Calculations on LiSc12(NH)(NH2)5F30 [P1] with r²SCAN yield a mass density of 2.79 g/cm^3, a formation energy ΔEcp relative to the most competing phases of 27 meV/atom and an atomization energy per atom of 5.26 eV atom⁻¹. With r²SCAN, we obtain for NiAs-type FeSb a r²SCAN-calculated μ_0M_s of 0.00 T. With r²SCAN, we obtain for Ga2GeSe [I-42d] a hull distance of 0.0 meV/atom, an atomization energy per atom of 3.37 eV atom⁻¹ and a mass density of 5.09 g/cm^3. With r²SCAN with hybrid band edges, we obtain for a-Sr0.6Hf0.4O1.4 on SiGe (remark: a learned potential made the glass; this method failed its lab check) a conduction band offset (CBO, Sr0.6Hf0.4O1.4 relative to SiGe) of 1.91 eV and a valence band offset (VBO, barrier for holes) of 2.78 eV. With r²SCAN, we obtain for Ag5Au6Sb [Immm] an ωp of 5.47 eV, a root mean square (RMS) electron velocity on the Fermi surface of 8.55 ×10⁵ m/s, a bulk resistivity × electron mean free path of 14.9 ×10⁻¹⁶ Ω m², a min. plasma freq. of 5.04 eV, a maximum plasma frequency of 5.91 eV and a resistivity scaling figure of merit ρλ for the best axis of 13.0 ×10⁻¹⁶ Ω m². With PBEsol, we obtain for Rb3ReO4 [Imm2] (-1.2% strain applied along the [001] axis) a lattice parameter a of 6.396 Å, a unit cell dimension b of 9.139 Å, a unit-cell parameter c of 5.908 Å, a mass density of 4.872 g/cm^3, a mean nearest-neighbour distance of 2.150 Å and a shortest center-to-vertex distance in the Re coordination polyhedron of 1.797 Å. With r²SCAN+rVV10, we obtain for La6SnSb2Te3 [C2/m] a 44 component of the elastic stiffness tensor in Voigt notation of 61.5 GPa, a 55 component of the elastic stiffness tensor in Voigt notation of 25.1 GPa, a 66 component of the elastic stiffness tensor in Voigt notation of 21.2 GPa, a 15 component of the elastic stiffness tensor in Voigt notation of 19.1 GPa, a 25 component of the elastic stiffness tensor in Voigt notation of -9.6 GPa and a 35 component of the elastic stiffness tensor in Voigt notation of -7.5 GPa. Calculations on La4MgNi [F-43m] with r²SCAN yield a calculated energy gap of 0.00 eV. With N12-SX, we obtain for a Sn-on-Si substitution (Sn_Si) in X1-Lu2SiO5 (1 out of 4) a calculated largest energy gap near the Fermi level of 4.463 eV and a calculated electronic gap between occupied and empty levels of 4.463 eV. In the lab, undoped Lu2SiO5 (C2/c) shows an optical gap of 6.6 eV (8 K). Calculations on a vacant H site (Vac_H) in LaHPo [P-6m2] with HSE06 yield a donor level (+/0) above Ev of 1.61 eV and a donor level (+/0) below Ec of 0.62 eV. Calculations on WC(10-10) covered by CaTi2O4(001) with r²SCAN+rVV10 yield a work of separation (WoS) of 2.62 J m-2, a d_min (film–substrate) of 2.02 Å and a contact potential difference of -2.62 eV. With Boltzmann equation in r²SCAN, we obtain for Cu2CdO4 [I4_1/a] (temperature: 300) an average lattice thermal conductivity at 300 K from the Boltzmann transport equation with r2SCAN of 9.09 W m-1 K-1, a lowest principal lattice thermal conductivity at 300 K from the phonon Boltzmann equation with r2SCAN force constants of 8.34 W m-1 K-1, a highest-to-lowest directional ratio of lattice thermal conductivity κl at 300 K obtained by solving the BTE with r2SCAN force constants of 1.27, an average relative linewidth ⟨Γ/ω⟩ at 300 K from the r2SCAN phonon Boltzmann equation of 1.45 % and a relative coherence contribution to the lattice thermal conductivity at 300 K (BTE, r2SCAN) of 3.83 %. With r²SCAN, with independent particles, we obtain for BaNb7O9 [P4/mmm] (gap: HSE06) a thickness giving an optical density (OD) of 3 at a wavelength of 193 nm of 73 nm, a Re(ñ) of the film at 193 nm of 1.70 and a k_film(193 nm) of 1.48. With vdW-DF-cx, we obtain for Cs2W3O9(TeO3) [P6_3] a c33 of 51.0 GPa, a c44 of 21.6 GPa and a c66 of 51.2 GPa. Calculations on SrMg2In2 [P4/nmm] with r²SCAN yield a Fermi-level DOS projected onto Sr 4d orbitals (per eV per Sr atom) of 0.56, a Fermi-level DOS projected onto In 5s orbitals (per eV per In atom) of 0.045 and a Fermi-level DOS projected onto In 5p orbitals (per eV per In atom) of 0.86. With r²SCAN+rVV10, we obtain for K2TlNpCl6 [P21/c] an E_form of -2.15 eV atom⁻¹.